Calculations on cubic Fe2Pt [Fd-3m] (↑↑ spin arrangement) with PBEsol yield a cell length a of 6.657 angstrom, a crystal density of 13.81 g/cm3 and an average nearest-neighbor distance ⟨dNN⟩ of 2.489 angstrom. Calculations on a free-standing 2D crystal of MoReSe4 with r2SCAN yield a cell length a of 3.262 angstrom, a unit-cell parameter b of 5.798 angstrom, an average nearest-neighbor distance ⟨dNN⟩ of 2.510 angstrom and a separation of the outermost nuclei along the surface normal of 3.506 angstrom. With r2SCAN, we obtain for monoclinic K2CdPbO4 [P2/m] a cell length a of 5.891 angstrom, a unit-cell parameter b of 3.425 angstrom and a c-axis lattice parameter of 6.406 angstrom. With r²SCAN+D3(BJ), we obtain for monoclinic C20H8Cl4N2 [P21/c] (at a pressure of 3 GPa) a cell length a of 3.585 angstrom, a unit-cell parameter b of 11.73 angstrom, a c-axis lattice parameter of 16.45 angstrom, a crystal density of 2.025 g/cm3, an average nearest-neighbor distance ⟨dNN⟩ of 1.270 angstrom and a min. Cl–1NN distance of 1.709 angstrom. Calculations on orthorhombic Ru2Si3 [Pbcn] with r²SCANh yield a cell length a of 11.042 angstrom, a unit-cell parameter b of 8.913 angstrom and a c-axis lattice parameter of 5.517 angstrom. As measured, Ru2Si3 (Pbcn) has a = 10.991, b = 8.905, c = 5.495 Å (diffraction, on the paper's own axes). With HSE06+D3, we obtain for tetragonal Hf3Ge2 [P4/mbm] a cell length a of 7.031 angstrom and a c-axis lattice parameter of 3.657 angstrom. Experimentally, it has a = 7.06, c = 3.72 Å (U3Si2 type). With r2SCAN, we obtain for a Zr atom occupying a Ti lattice site (site 4 of 4) in tetragonal Hf3Ti4N7 [I4mm] (12.5% Zr doping) a cell length a of 3.118 angstrom, a c-axis lattice parameter of 30.81 angstrom, a mean dopant-site bond length (CN = 6) of 2.239 angstrom and a lattice volume change on a per-atom basis of 1.608 %. With BLYP, we obtain for hexagonal In2BP3O12 [P63/m] a cell length a of 8.409 angstrom and a c-axis lattice parameter of 7.970 angstrom. When it is measured, a = 8.17, c = 7.737 Å (293 K, diffraction).